Computed values

Formula & Symmetry & Case & Theory & Result & observed \\
\hline
SnZnCu$_{2}$TeSe$_{3}$ & Cm, #8 & - & r²SCAN+rVV10 & energy above hull 30 meV/atom; cohesive energy 3.40 eV/atom; states at Fermi level 0.011 per eV per atom; unenhanced Sommerfeld coefficient 0.24 mJ/(mol K²); density 5.83 g/cm³; formation energy with spin-orbit coupling -0.391 eV/atom & - \\
NiCoU & Imma, #74 & - & r²SCAN, quasi-harmonic to first order, at constant pressure, with the electrons' part, if any & heat capacity at constant pressure at 300 K by r2SCAN 75.6 J/(mol K) & - \\
rock-salt NiO & - & - & harmonic phonons in HSE06 (as a correction to r²SCAN's, with PBEsol+U's Born charges) & vibrational entropy at 298 K by HSE06 37.0 J/(mol K); harmonic heat capacity at 298 K by HSE06 40.2 J/(mol K); ratio of the lowest phonon gap's upper edge to its lower (1 if there is no gap) by HSE06 1; highest phonon at Γ without the LO shift by HSE06 388 cm⁻¹; most imaginary phonon (negative, or 0 if there is none) by HSE06 0 cm⁻¹; lowest optical phonon at Γ (negative if imaginary) by HSE06 369 cm⁻¹ & standard entropy 9.1 cal/(mol K) (298 K, nonstoichiometric compound), heat capacity 44.31 J/(mol K) (298 K), highest zone-centre phonon 399 cm⁻¹ (at room temperature, by infrared reflectivity, on a single crystal) \\
Ni$_{2}$PtTiGe$_{2}$ & P4mm, #99 & - & PBEsol+DMFT & electronic heat capacity coefficient γ 20.334 mJ/(mol K²) & - \\
Co$_{3}$Fe & P2/m, #10 & - & r2SCAN & energy above hull 23 meV/atom; cohesive energy 4.80 eV/atom; states at Fermi level 0.75 per eV per atom; unenhanced Sommerfeld coefficient 7.08 mJ/(mol K²); density 8.63 g/cm³ & - \\
In$_{2}$Sb & P$\bar{3}$m1, #164 & - & r²SCAN+rVV10 & energy above hull 65 meV/atom; cohesive energy 2.77 eV/atom; states at Fermi level 0.38 per eV per atom; unenhanced Sommerfeld coefficient 2.70 mJ/(mol K²); density 6.83 g/cm³; formation energy with spin-orbit coupling -0.072 eV/atom & - \\
FeGe$_{2}$ & - & film with its surfaces parallel to the (100) planes, t ≈ 9 Å, outermost Ge atoms replaced with Pb & PBEsol+DMFT & electronic heat capacity coefficient γ 23.778 mJ/(mol K²) & - \\
Pd$_{6}$Fe$_{2}$Ti & Fmmm, #69 & - & r2SCAN & energy above hull 65 meV/atom; cohesive energy 4.60 eV/atom; states at Fermi level 0.50 per eV per atom; unenhanced Sommerfeld coefficient 10.53 mJ/(mol K²); density 10.06 g/cm³ & - \\
WPr$_{3}$O$_{6}$Cl$_{3}$ & P6$_{3}$/m, #176 & - & r2SCAN & isochoric heat capacity (50 K) 57 J/(mol K); isochoric heat capacity (100 K) 138 J/(mol K); isochoric heat capacity (200 K) 224 J/(mol K); isochoric heat capacity (298 K) 265 J/(mol K); isochoric heat capacity (600 K) 307 J/(mol K); isochoric heat capacity (1000 K) 317 J/(mol K) & - \\
Pd$_{5}$ZnAs & P4/mmm, #123 & - & PBEsol+DMFT & electronic heat capacity coefficient γ 4.466 mJ/(mol K²) & - \\
VNiO$_{4}$ & C2/m, #12 & - & PBEsol+DMFT & electronic heat capacity coefficient γ 18.372 mJ/(mol K²) & - \\
Ga$_{2}$Mo$_{2}$Hf & P4/mbm, #127 & (100) facet, slab thickness = 10.3 Å & PBEsol+DMFT & electronic heat capacity coefficient γ 8.310 mJ/(mol K²) & - \\